BaLaPt2Zn2 (P-3m1, #164) / r2SCAN / 400–700 nm absorption cross section per volume of a sphere in water in the small-particle limit: 24 μm²/μm³ / 700–1350 nm absorption cross section per volume of a sphere in water in the small-particle limit: 5.5 μm²/μm³
MgTlInSnS4 (I222, #23) / AK13 / harmonic mean of the directional hole effective masses: 0.736 m_e
ordered W0.25Mo0.75 (Cmcm, #63) / r2SCAN / Bader volume averaged over W sites: 16.8 Å3 / Bader volume averaged over Mo sites: 15.3 Å3
BiAuIn4Se8 (R3m, #160) / r2SCAN+rVV10 / Au–Se nearest-neighbor distance: 2.53 angstrom / In–Se nearest-neighbor distance: 2.61 angstrom / Bi–Se nearest-neighbor distance: 2.84 angstrom
rock-salt gallium monotelluride (Fm-3m, #225) / LDA / density of states within about 0.2 eV of the Fermi energy: 0.409 states/eV per atom / average Fermi velocity: 11.21 10⁵ m/s
ordered Mg0.25Hg0.5Zn0.25Te (R3m, #160) / PET-MAD-S 1.6 (machine-learned potential) (remark: without LO-TO splitting) / ω_max(Γ): 209 cm^-1
Ti6NbZn (P4/mmm, #123) / r2SCAN / DOS at E_F: 1.10 per eV per atom
chalcopyrite CuAlS2 (I-42d) / HSE06 / static dielectric constant ε_0: 7.4 [observed: static permittivity 7.78 (average over crystal directions)]
Ga(SO4)F (C2/c, #15) / r2SCAN / one-dimensional rms displacement of Ga atoms at 0 K: 0.037 angstrom / one-dimensional rms displacement of S atoms at 0 K: 0.039 angstrom / one-dimensional rms displacement of O atoms at 0 K: 0.059 angstrom / one-dimensional rms displacement of F atoms at 0 K: 0.060 angstrom
SrMg22Zn6 (Fm-3m) / r2SCAN / Re(ε) at 633 nm: -24 / imaginary part of the dielectric constant at a wavelength of 633 nm: 17
La2ZnCoO6 (R-3) / r2SCAN+U shifted to the HSE06 gap / theoretical excess of the optical onset over the energy gap: 0.02 eV / threshold energy for direct absorption of 10 per micrometer: 2.78 eV / optical absorption coefficient for vertical transitions at a wavelength of 589 nm: 0.00 per μm / theoretical maximum power conversion efficiency of a 0.5 μm thick solar cell from direct absorption: 12.3 %
MoO3 on ZnPS3 / r2SCAN+rVV10 with HSE06 band edges (remark: unreliable, as it has next to no gap; this method failed a lab check: barrier for holes) / barrier height for holes going from ZnPS3 to MoO3: 2.46 eV
Nb5Si4 (P63/mcm, #193) / r2SCAN / 400–700 nm absorption cross section per volume of a sphere in water in the small-particle limit: 15 μm²/μm³ / 700–1350 nm absorption cross section per volume of a sphere in water in the small-particle limit: 4.5 μm²/μm³
Ba3Lu4O9 (R32, #155) / HSE06 / magnetic moment: 0.00 Bohr magnetons per atom
perovskite CaRhO3 (Pnma) / r2SCAN / energy relative to competing phases: 41 meV atom⁻¹ / energy of cohesion: 5.09 eV per atom
Cu2HgSnS4 (I-42m), Sn vacancy / r2SCAN with HSE06 band edges / (2+/+) double donor level above the valence band: 0.29 eV / (2+/+) double donor level below the conduction band: 0.40 eV